First-principles data

Ba2La3Ti3NbO15 (P3c1) by r²SCAN => atomic volume 13 A^3/atom
TlCuSe2 (I-42d) by r²SCAN => atomic volume 26 A^3/atom [measured: volume 24.81 Å³/atom (diffraction)]